| formula | symmetry | functional | luminescence energy of divalent manganese [eV] |
|---|---|---|---|
| Ca2Ge3O8 | R-3m | a hybrid's calculation of manganese's light (HSE06 ΔSCF on r²SCAN+U's structure, scaled to measurement) | 1.993 |
| CaIrO3-type magnesium metagermanate | - | a hybrid's calculation of manganese's light (HSE06 ΔSCF on r²SCAN+U's structure, scaled to measurement) | 1.873 |
| Zn5OS4 | P1 | a hybrid's calculation of manganese's light (HSE06 ΔSCF on r²SCAN+U's structure, scaled to measurement) | 2.22 |
| Zn2SiO4 | Pbca | a hybrid's calculation of manganese's light (HSE06 ΔSCF on r²SCAN+U's structure, scaled to measurement) | 2.05 |
| CaMgB2O5 | P21/c | a hybrid's calculation of manganese's light (HSE06 ΔSCF on r²SCAN+U's structure, scaled to measurement) | 1.88 |
| BaSr2Ca2F10 | I4/mmm | a hybrid's calculation of manganese's light (HSE06 ΔSCF on r²SCAN+U's structure, scaled to measurement) | 2.282 |
| MgS2O7 | P-1 | a hybrid's calculation of manganese's light (HSE06 ΔSCF on r²SCAN+U's structure, scaled to measurement) | 2.028 |
| Rb₂Ca₂Si₃O₉ | No. 7 | a hybrid's calculation of manganese's light (HSE06 ΔSCF on r²SCAN+U's structure, scaled to measurement) | 2.009 |
| ordered Mg₁.₅Hg₀.₅SCl₂ | No. 12 | a hybrid's calculation of manganese's light (HSE06 ΔSCF on r²SCAN+U's structure, scaled to measurement) | 1.62 |